Q: What does r2SCAN with spin–orbit coupling give for hole carriers in cubic CsSrCl3 (space group Pm-3m)?
A: The (S²σ/τ)_max at T = 300 K is 24 ×10¹⁰ W/(m K² s), the (S²σ/τ)_max at T = 600 K is 40 ×10¹⁰ W/(m K² s) and the (S²σ/τ)_max at T = 900 K is 45 ×10¹⁰ W/(m K² s).

Task: estimate the DFT-r2SCAN result for Ni4CuAl5 (space group P4/mmm).
Answer: G-modulus 81.1 GPa, elastic modulus (E) 210 GPa, lateral contraction ratio ν 0.29, crystal density 6.02 g cm⁻³, hydrostatic bulk modulus 168 GPa and AU 1.8

Q: What does PET-OMAD-S (machine-learned potential) give for PbF2 (space group Fm-3m)?
A: The G_VRH is 19.09 GPa, the polycrystalline Young's modulus (Hill) is 52.33 GPa, the C11 is 95.67 GPa, the C12 is 53.63 GPa, the C44 is 17.90 GPa and the maximum phonon frequency at Γ (simulation cell) is 308.6 cm⁻¹.
Measurements on it find a shear modulus of 22.43 GPa (fluorite, single crystal, 298 K, Hill average of single-crystal constants, resonance), a Young's modulus of 60.6 GPa (β), a C11 of 96.08 GPa (single crystal, single-crystal elastic measurement), a C12 of 46.63 GPa (cubic, single crystal, 298 K) and a C44 of 24.52 GPa (cubic, single crystal).

Task: estimate the r2SCAN+rVV10 result for ordered TlYTe1.5Se0.5 (space group P3m1).
Answer: 5p orbital population per Te atom (occupied states) 4.6, centroid of the occupied Te 5p PDOS (E_VBM = 0) -2.43 eV, 4p orbital population per Se atom (occupied states) 4.7 and centroid of the occupied Se 4p PDOS (E_VBM = 0) -2.98 eV

Task: estimate the DFT-r2SCAN result for a (11-20)-oriented surface of Cd2HgSSe2 (space group P3m1) (6.4-Å-thick slab).
Answer: calculated electronic band gap 1.59 eV

Q: What does DFT-HSE06 give for Sr2CuSbP (space group Cmc2_1)?
A: The calculated electronic band gap is 0.00 eV.

Task: estimate the r2SCAN+rVV10 result for Ag3TeS3I (space group R3m).
Answer: silver electric field gradient (Vzz) 4.53 ×10²¹ V/m², asymmetry parameter η of the Ag EFG tensor 0.82, tellurium electric field gradient (Vzz) -31.5 ×10²¹ V/m², asymmetry parameter η of the Te EFG tensor 0.00, sulfur electric field gradient (Vzz) 18.7 ×10²¹ V/m² and asymmetry parameter η of the S EFG tensor 0.59

Q: What does HSE06 with spin–orbit coupling give for free carriers (electrons) in Ca2(SO3)(SO4) (space group P-1)?
A: The (S²σ/τ)_max at T = 300 K is 13 ×10¹⁰ W/(m K² s), the (S²σ/τ)_max at T = 600 K is 21 ×10¹⁰ W/(m K² s) and the (S²σ/τ)_max at T = 900 K is 25 ×10¹⁰ W/(m K² s).

Task: estimate the r2SCAN+rVV10 result for Cu2CdGeTe3S (space group Cm) (calculated at 300 K).
Answer: median mean free path of heat-carrying phonons 110 nm, median vg (heat carriers) 1.9 km s⁻¹ and median τph (heat carriers) 51 ps

Q: What does DFT-r2SCAN give for Ag2O3 (space group Fdd2) (uniaxial strain ε = +1.5% along [001])?
A: The lowest zone-center optical phonon frequency (negative if imaginary) is 108.2 cm⁻¹.

Task: estimate the PET-OMat-S (machine-learned potential) result for ordered AuIn0.5Ga0.5Te2 (space group I-42m) (in the Ag2InGaTe4 lattice) (remark: without LO-TO splitting).
Answer: maximum zone-center phonon frequency (no LO-TO splitting) 180 cm⁻¹

Q: What does DFT-r2SCAN give for BaPtZn2 (space group R-3m)?
A: The avg. Bader vol. (Ba) is 29.7 Å³, the avg. Bader vol. (Pt) is 30.1 Å³ and the avg. Bader vol. (Zn) is 17.7 Å³.